{"compound": "YPd3Au2", "space_group": "Cmmm", "method": "DFT (r2SCAN)", "plasma energy ħω_p [eV]": 4.75, "Fermi velocity v_F (rms) [×10⁵ m/s]": 7.22, "ρ·λ [×10⁻¹⁶ Ω m²]": 16.5, "minimum unscreened plasma frequency [eV]": 3.59, "maximum Drude plasma frequency [eV]": 5.53, "product of resistivity and electron mean free path along the most favourable axis [×10⁻¹⁶ Ω m²]": 12.0}
{"compound": "Ba3Cr2O8", "space_group": "R-3m", "experimental value": "a = 5.745, c = 21.388 Å (296 K, diffraction)", "method": "PBE0", "cell parameter a [angstrom]": 5.759, "c-axis length [angstrom]": 21.302}
{"compound": "NbRuNiAl", "space_group": "I-4m2", "system": "at 2 GPa", "method": "DFT (PBEsol)", "remark": "without LO-TO splitting", "highest phonon wavenumber at q = 0 (without LO–TO splitting) [cm^-1]": 345}
{"compound": "ZnAlCr4S8", "space_group": "F-43m", "method": "DFT (r2SCAN)", "shortest Al–S bond length [angstrom]": 2.29, "shortest Zn–S bond length [angstrom]": 2.33, "shortest Cr–S bond length [angstrom]": 2.40}
{"compound": "silver cadmium gallium telluride AgCd2GaTe4", "space_group": "Cm, monoclinic", "method": "Boltzmann equation in r2SCAN+rVV10", "remark": "without scattering by electrons", "lattice thermal conductivity anisotropy ratio κ_max/κ_min at 300 K (BTE, r2SCAN)": 1.22, "minimum over directions of the lattice thermal conductivity κ_l at 300 K from r2SCAN Boltzmann transport [W/m-K]": 1.17, "lattice thermal conductivity (κ_xx + κ_yy + κ_zz)/3 at 300 K (r2SCAN, BTE) [W/m-K]": 1.28, "orientationally averaged lattice contribution to the thermal conductivity for a crystallite size of 20 nm at 300 K (vdW-corrected r2SCAN) [W/m-K]": 0.608}
{"compound": "Ag-In compound AgIn", "space_group": "P21/m, monoclinic", "system": "(100) surface, film 6.5 angstroms in thickness", "method": "hybrid DFT (HSE06)", "computed band gap E_g [eV]": 0.00}
{"compound": "ordered Sr0.5Ca0.5GaN", "space_group": "P4mm, tetragonal", "system": "T/K = 300", "method": "DFT (r2SCAN)", "median free path of the heat carriers [nm]": 7.0, "v_median of heat-carrying phonons [km s⁻¹]": 2.4, "median τ of heat-carrying phonons [ps]": 3.4}
{"compound": "Br3 Cl3 Gd1 K3", "space_group": "R3, rhombohedral", "method": "r2SCAN+rVV10", "Gd magnetic moment [μB]": 6.95}
{"compound": "Ba2SSe", "space_group": "R-3m", "method": "DFT (PBEsol)", "Hill shear modulus [GPa]": 24.29, "E_VRH [GPa]": 61.41, "single-crystal elastic constant C11 [GPa]": 73.83, "single-crystal elastic constant C12 [GPa]": 24.09, "single-crystal elastic constant C13 [GPa]": 32.15}
{"compound": "amorphous Ge28Sb19Te28Se25", "method": "r2SCAN+rVV10", "remark": "a learned potential made the glass; this method failed its lab check; its conductivities tend to be low", "harmonic (Allen-Feldman) thermal conductivity at 100 K [W/m-K]": 0.150, "harmonic (Allen-Feldman) thermal conductivity at 150 K [W/m-K]": 0.157, "harmonic (Allen-Feldman) thermal conductivity at 200 K [W/m-K]": 0.160, "harmonic (Allen-Feldman) thermal conductivity at 250 K [W/m-K]": 0.162, "harmonic (Allen-Feldman) thermal conductivity at 400 K [W/m-K]": 0.163, "harmonic (Allen-Feldman) thermal conductivity at 500 K [W/m-K]": 0.163}
{"compound": "Ba2ZnSbN", "space_group": "P21/m", "method": "r2SCAN + SOC", "remark": "The undoped crystal's own electrons and holes change the coefficient by 10 μV/K or more up to 10¹⁸ per cm³ at 600 K and up to 10¹⁹ at 900 K, and the second set's often at heavier doping and lower temperature too. Those values hang on the gap, and on giving electrons and holes the same relaxation time. r2SCAN usually makes a gap too narrow. HSE06 gives these bands a gap of 0.96 eV", "intrinsic thermopower along the most conductive direction at 300 K [μV/K]": 866, "intrinsic thermopower along the most conductive direction at 600 K [μV/K]": 455, "intrinsic thermopower along the most conductive direction at 900 K [μV/K]": 314, "undoped Seebeck coefficient along the second-best conducting direction at 300 K [μV/K]": -449, "undoped Seebeck coefficient along the second-best conducting direction at 600 K [μV/K]": -289, "undoped Seebeck coefficient along the second-best conducting direction at 900 K [μV/K]": -217}
{"compound": "bismuth indium selenide Bi2InSe4", "space_group": "R-3m, rhombohedral", "method": "r2SCAN+rVV10", "average volume per atom [Å3/atom]": 27.7}